Calculated properties

Q: What does r2SCAN meta-GGA give for Ta₂Sr₄O₉ (Pbcn, No. 60)?
A: The electron band mass is 0.73 m₀.

Task: estimate the r²SCAN+SOC result for BiRb₂SbO₄ (C2, No. 5) (uniaxially strained by -1.5% along [100]).
Answer: strain-induced change in total energy 0.507 meV per atom and axial stress under uniaxial loading (tensile positive) -0.510 GPa

Q: What does r2SCAN meta-GGA give for In₃PdCa₃Ge₂ (P6̄2m, No. 189)?
A: The reflectance dip wavelength is 410 nm and the minimum reflectance of the dip is 47 %.

Task: estimate the HSE06 hybrid DFT result for Ag₂Ba₂AsP (P6̄m2, No. 187).
Answer: lowest zone-center optical phonon frequency (negative if imaginary) 67.25 cm^-1

Task: estimate the SevenNet-0 (machine-learned potential) result for PbSnZn₂As₄ (Ama2, No. 40).
Answer: polycrystalline shear modulus in the Voigt-Reuss-Hill approximation 12.24 GPa, VRH Young's modulus 33.91 GPa, Voigt-Reuss-Hill Poisson ratio ν_VRH 0.385, polycrystalline P-wave velocity 3.369 km/s, polycrystalline transverse sound velocity 1.459 km/s and Debye characteristic temperature from elastic data 163.0 K

Q: What does r²SCAN+rVV10 give for AlSr₁₁Sb₉ (Iba2, No. 45)?
A: The aluminum electric field gradient (Vzz) is -0.86 ×10²¹ V/m², the quadrupole asymmetry parameter for aluminum is 1, the Al NQCC (absolute value) is 3.06 MHz and the highest-frequency Al NQR line is 0.811 MHz.

Q: What does r2SCAN meta-GGA give for Ca₃SrCl₈ (Pm3̄m, No. 221)?
A: The formation energy per atom is -2.7 eV/atom.

Q: What does r²SCAN+rVV10 with HSE06 band edges give for the monoclinic MgWO₄(110)/orthorhombic antiperovskite Sr₃SiO(100) heterojunction?
A: The valence band step from the substrate to the film is -4.52 eV and the conduction band step from the substrate to the film is -0.39 eV.

Task: estimate the r²SCAN+U result for Mn₇TiP₁₂O₄₈ (P1, No. 1).
Answer: net magnetization 0.015 T and spin polarization at the Fermi level -97 %

Task: estimate the HSE06 hybrid DFT result for Cd replacing Zn (6-fold site) in Zn₄NiY (P6̄m2, No. 187) (substituted fraction x = 1/24).
Answer: DOS within ~0.4 eV of EF 0.421 states/eV per atom

Task: estimate the r²SCAN + SOC result for electrons as charge carriers in Ca₂Sr₂P₂O (I4/mmm, No. 139).
Answer: largest ratio of power factor to scattering time at 300 K 2.9 ×10¹⁰ W/(m K² s), largest ratio of power factor to scattering time at 600 K 7.7 ×10¹⁰ W/(m K² s) and largest ratio of power factor to scattering time at 900 K 13 ×10¹⁰ W/(m K² s)

Q: What does HSE06 hybrid DFT give for I replacing Se in SbSe₂ (C2/m, No. 12) (on the 4i (0.35, 0, 0.4) site) (remark: further charges may be stable)?
A: The trap level Et − Ev (1+/1−) is 1.13 eV and the trap depth Ec − Et (1+/1−) is 0.08 eV.

Q: What does M05-2X give for SnGeS₃ (R3̄, No. 148)?
A: The theoretical minimum vertical band gap is 2.743 eV.
Experimentally, SnGeS3 (P21/c) has a band gap of 2.23 eV.

Task: estimate the r2SCAN meta-GGA result for Rb3PuO4(OH)2·H2O (P21/c).
Answer: bulk/shear modulus ratio 2.63, longitudinal speed of sound 3.04 km/s, transverse elastic wave velocity vt 1.53 km/s, Debye sound velocity vD 1.71 km/s, Debye temperature 209 K and κ_min 0.57 W/(m K)

Q: What does r²SCAN, quasi-harmonic to first order give for PdLaP (P6₃/mmc, No. 194)?
A: The r2SCAN-calculated average linear thermal expansivity at T = 300 K is 10.5 ppm/°C, the r²SCAN mean coefficient of linear thermal expansion (CLTE) between 300 and 1000 K is 11.0 ppm/°C, the average Grüneisen parameter at 300 K (r2SCAN) is 1.774 and the αV BT (300 K, r²SCAN) is 3.30 MPa/K.

Q: What does r2SCAN meta-GGA give for UCm₆O₁₂ (R3̄, No. 148)?
A: The m* of holes parallel to the (001) plane is 16 m₀ and the effective mass of holes in the c direction is 11 m₀.